First-principles data

At the GGA-PBEsol level, CdSe (R3m, No. 160) shows a volume of 28.1 Å³ per atom. Experimentally, CdSe (P63mc) has a volume of 28.05 Å³/atom (diffraction). According to HSEsol, Sc$_{2}$Rh$_{4}$ZnAl (R$\bar{3}$m, No. 166) has a volume of 14.4 Å³ per atom. According to r²SCAN+U+rVV10, Cs$_{2}$WI$_{6}$ (Fm$\bar{3}$m, No. 225) has a volume of 41.9 Å³ per atom. According to SevenNet-0 (machine-learned potential), AlNi7 (P2/m) has a volume of 11.0 Å³ per atom. At the r²SCAN+rVV10 level, NpS$_{2}$Br$_{2}$ (C2/m, No. 12) shows a volume of 29.4 Å³ per atom. At the GGA-PBEsol level, ordered Sn$_{0.25}$Ge$_{0.375}$Si$_{0.375}$ (Pm, No. 6) shows a volume of 24.3 Å³ per atom. At the GGA-PBEsol level, CaCO$_{3}$-IIIb shows a volume of 12.0 Å³ per atom. Experimentally, CaCO3 (R-3c) has a volume of 12.14 Å³/atom (diffraction). At the r²SCAN+U level, La4Mo2O11 (P42/n) shows a volume of 14.1 Å³ per atom. At the r²SCAN level, CaB3N4H (P21/c) shows a volume of 10.5 Å³ per atom. At the AM05 level, monoclinic HfO$_{2}$ shows a volume of 11.4 Å³ per atom. Measurements on it find a volume of 11.53 Å³/atom (diffraction). According to PET-MAD-S 1.6 (machine-learned potential), ordered InAs$_{0.75}$Sb$_{0.25}$ (R3m, No. 160) has a volume of 30.0 Å³ per atom. According to MACE-MPA-0 (machine-learned potential), YSc2In2N5 (R3m) (+1% uniaxial strain along [0001]) has a volume of 12.9 Å³ per atom. According to rVV10, Hf$_{2}$VS$_{2}$Se$_{4}$ (P$\bar{3}$m1, No. 164) (-1.6% [0001] uniaxial strain) has a volume of 22.9 Å³ per atom. According to LAK, RbK2H2F (I4/mmm) has a volume of 21.9 Å³ per atom. According to r²SCAN+rVV10, Li2MgSnSe4 (I-42m) has a volume of 25.2 Å³ per atom. According to r²SCAN, ordered Cs$_{0.5}$K$_{0.5}$InO (Cm, No. 8) has a volume of 25.9 Å³ per atom. At the GGA-PBEsol level, LuAuSi (P$\bar{6}$m2, No. 187) shows a volume of 18.6 Å³ per atom. In experiments on LuAuSi (P-6m2), the volume is 18.79 Å³/atom (diffraction). According to MACE-MPA-0 (machine-learned potential), NbV$_{5}$ (Cmmm, No. 65) has a volume of 14.2 Å³ per atom. According to r²SCAN+rVV10, BaTeSe4 (C2/c) has a volume of 31.0 Å³ per atom. According to r²SCAN, Zr$_{6}$FeZn (C2/m, No. 12) has a volume of 20.4 Å³ per atom. According to r²SCAN, Ca3IrO6 (R-3) has a volume of 13.8 Å³ per atom. At the r²SCAN+rVV10 level, RaAsF (Cmcm, No. 63) shows a volume of 25.3 Å³ per atom. At the r²SCAN+rVV10 level, C$_{26}$H$_{36}$N$_{2}$O$_{4}$ (P$\bar{1}$, No. 2) shows a volume of 8.2 Å³ per atom. According to PET-MAD-S 1.6 (machine-learned potential), Ge$_{4}$Si$_{7}$C (P3m1, No. 156) ((0001) plane strained biaxially by +0.75%) has a volume of 19.5 Å³ per atom.